At the SevenNet-0 (machine-learned potential) level, CuLiS4Sc2 (I-42m) shows a bulk elastic modulus of 50 GPa.

At the r2SCAN level, Cr2NiPd9 (P4/mmm) shows a bulk elastic modulus of 173 GPa.

According to r2SCAN+U, GaInMn2O6 (R3) has a bulk elastic modulus of 190 GPa.

According to r2SCAN+U, LiO48Sr7W16 (P1) has a bulk elastic modulus of 83 GPa.

According to r2SCAN, La3ScO6 (R-3) has a bulk elastic modulus of 130 GPa.

According to PET-OMat-S (machine-learned potential), Ag2GeSiSr (I4mm) has a bulk elastic modulus of 63 GPa.

At the r2SCAN level, AsNThZn (R-3m) shows a bulk elastic modulus of 105 GPa.

According to r2SCAN+U, AlW3O8 (P-1) has a bulk elastic modulus of 224 GPa.

At the r2SCAN level, B2Co3Gd (P6/mmm) shows a bulk elastic modulus of 203 GPa.

At the r2SCAN level, GaGe2Ni6Sb (Cmcm) shows a bulk elastic modulus of 161 GPa.

At the AM05 level, α-tungsten monoboride (I41/amd) shows a bulk elastic modulus of 368 GPa. As measured, it has a bulk modulus of 381 GPa (powder, radial X-ray diffraction in a diamond anvil cell to 36 GPa).

At the r2SCAN level, β-calcium nitride shows a bulk elastic modulus of 77 GPa.